crystal, space group, system, functional, remark, result, lab value
C14H11NO2, P-1, -, r²SCAN+rVV10, -, first-neighbor distance r(H–N) 1.05 angstrom; first-neighbor distance r(C–H) 1.08 angstrom; first-neighbor distance r(C–O) 1.25 angstrom; first-neighbor distance r(C–N) 1.35 angstrom; C–C nearest-neighbor distance 1.37 angstrom, -
In8Ni4Sc, I4/mmm, -, DFT (r2SCAN), -, calculated band-gap energy 0.00 eV, -
InCdCsF6, Imma, -, DFT (r2SCAN), -, energy above the hull (EAH) 26 meV/atom; cohesive energy 3.82 eV atom⁻¹; ρ_calc 4.53 g cm⁻³, -
ZnAuSCl, Pmc21, -, HSEsol, -, static relative permittivity 6.1, -
Sc3MoRu4, P4/mmm, -, DFT (r2SCAN), -, CIELAB lightness L* 78; CIELAB red-green coordinate a* 3; CIELAB yellow-blue coordinate b* 1; C* value in CIELAB color space 3, -
Ir3Y2Ge5, Ibam, -, DFT (r2SCAN), -, volume-normalized absorption cross section of a small nanosphere in water (400–700 nm) 12 μm²/μm³; volume-normalized absorption cross section of a small nanosphere in water (700–1350 nm) 6.3 μm²/μm³, -
non-crystalline (Ta2O5)0.6(Nb2O5)0.3(Y2O3)0.1, -, -, r²SCAN+rVV10, a learned potential made the glass; this method failed its lab check; its conductivities tend to be low, κ_AF(300 K) 0.666 W/m·K; coefficient of thermal diffusivity at 300 K 0.309 mm²/s, -
MnPdTe4, C2/m, -, r²SCAN+rVV10, -, d ln M/d ln V 0.63; bulk modulus (K) 44.9 GPa, -
CaMgSi, Pnma, -, DFT (r2SCAN), -, mean atomic volume 22.8 Å^3/atom, "volume = 22.68 Å³/atom (100 K, diffraction)"
ZrHf2Mg3N6, C2/m, -, DFT (r2SCAN), -, elastic stiffness constant C46 -35.1 GPa, -
NiAs-type magnesium selenide, -, -, WC, -, calculated minimum direct band gap 2.291 eV, "MgSe (zinc blende, F-43m): band gap = 4.05 eV (300 K)"
Ba5As2OS, Cmc2_1, -, r²SCAN+rVV10, -, bulk elastic modulus 34 GPa, -
hexagonal GaInO3, P6_3/mmc, oxygen self-interstitial (O_i), hybrid DFT (HSE06), -, (+2/+1) defect level above the top of the valence band 0.65 eV; (+2/+1) defect level below the bottom of the conduction band 2.63 eV; (+1/0) defect level above the top of the valence band 1.07 eV; (+1/0) defect level below the bottom of the conduction band 2.21 eV; (0/−2) defect level above the top of the valence band 2.74 eV; (0/−2) defect level below the bottom of the conduction band 0.54 eV, -
Na2CsTe2, P2_1/m, -, r²SCAN+rVV10, -, bare Drude plasma energy 2.08 eV; lowest bare plasma energy over all polarisations 0.02 eV; lowest bulk plasmon energy 1.44 eV; interband transition threshold 2.43 eV; width of the transparency window above the plasmon 0.99 eV; total solar absorptance of an opaque surface 77 %, -
strontium metavanadate, C2/c, -, DFT (r2SCAN), -, energy offset between the first and second valence bands 0.00 eV, -
KFe4HC13O13, Cc, -, r²SCAN+rVV10, -, n(K 3p) per atom summed over filled states 6.0; barycentre of the filled part of the K 3p band referenced to the valence band edge E_v -13.25 eV; n(Fe 3d) per atom summed over filled states 6.9; barycentre of the filled part of the Fe 3d band referenced to the valence band edge E_v -2.28 eV; n(H 1s) per atom summed over filled states 1.1; barycentre of the filled part of the H 1s band referenced to the valence band edge E_v -4.27 eV, -
ordered GaP0.5As0.25Sb0.25, P3m1, -1% uniaxial strain along [1-100], SG4, -, E(ε) − E(0) 0.540 meV/atom; applied uniaxial stress (σ > 0 for tension) -0.889 GPa, -
CuPtY, P-6m2, -, DFT (r2SCAN), -, DOS(E_F) (with SOC) 0.60 per eV per atom; cohesive energy per atom with spin-orbit coupling (SOC) 5.16 eV atom⁻¹, -
rocksaline WMgN2, -, -, r²SCAN+rVV10, -, ρ_calc 10.20 g cm⁻³; formation energy with respect to competing phases -228 meV/atom; cohesive energy 6.09 eV atom⁻¹, -
Pt2ScSi2, C2/m, -, DFT (r2SCAN), -, formation energy -0.99 eV atom⁻¹, -
ordered BaPd3Sb0.5P0.5, R-3m, -, DFT (r2SCAN), -, n(Sb 5p) per atom summed over filled states 3.8; occupied Sb 5p band center relative to the Fermi level -3.37 eV; n(P 3p) per atom summed over filled states 3.7; occupied P 3p band center relative to the Fermi level -4.44 eV, -
film of Li(110) on BaO-terminated BaZrO3(001), -, -, r²SCAN+rVV10, this method failed a lab check: a work of adhesion's change between two substrates, W_sep 0.77 J/m²; work of adhesion (limited to the metal's work of cohesion) 0.77 J/m²; Young–Dupré contact angle 66 °, -
Al2Cs3Sb3, P2_1/m, "tin atom occupying an antimony lattice site (SnSb), site 2e at 0.32 0.25 0.46", r²SCAN+rVV10 with HSE06 band edges, -, unpaired electron count at charge +1 0.00; unpaired electron count at charge 0 1; unpaired electron count at charge -1 0.00, -
amorphous TeO2, -, "interstitial Cl, mean over sites", DFT (r2SCAN), the same calculation in HSE06 failed its lab check; a learned potential made the glass, (+1/0) defect level above the top of the valence band 1.43 eV; (0/−1) defect level above the top of the valence band 0.23 eV; (+1/−1) defect level above the top of the valence band 0.83 eV, -
Ti3Pb2O8, C2/m, -, r²SCANh, -, static relative permittivity 53.0, -
Ac3Ga6O14, P321, -, DFT (r2SCAN), -, total spin magnetic moment with spin-orbit coupling 0.98 μB per formula unit, -
W2C, Pnnm, -, DFT (r2SCAN), -, DOS(E_F) (with SOC) 0.47 per eV per atom; cohesive energy per atom with spin-orbit coupling (SOC) 7.58 eV atom⁻¹, W2C (hexagonal): cohesive energy = 8.44 eV per atom (atomization energy from thermochemical data at 298 K)
ordered Mg0.25Cd0.75Se0.25S0.75, Amm2, -, MACE-MPA-0 (machine-learned potential), -, bulk elastic modulus 48 GPa, -
MgZn2Te3, Cc, "Al on Zn's site, site 4a at 0.0 0.42 -0.0", r²SCAN+rVV10 with HSE06 band edges, -, (+1/−1) defect level above the top of the valence band 2.27 eV; (+1/−1) defect level below the bottom of the conduction band 0.32 eV, -
InAgF4, C2/c, -, DFT (r2SCAN), -, energy above the hull (EAH) 45 meV/atom; cohesive energy 3.69 eV atom⁻¹; ρ_calc 5.72 g cm⁻³, -
In2Li2SiS6, Cc, at 300 K, DFT (r2SCAN), -, median mean free path of heat-carrying phonons 64 nm; median v_g of heat-carrying phonons 2.2 km s⁻¹; median heat-carrier lifetime 23 ps, -
AlAsO4·H2O, P-1, -, DFT (r2SCAN), -, mean atomic volume 9.2 Å^3/atom, -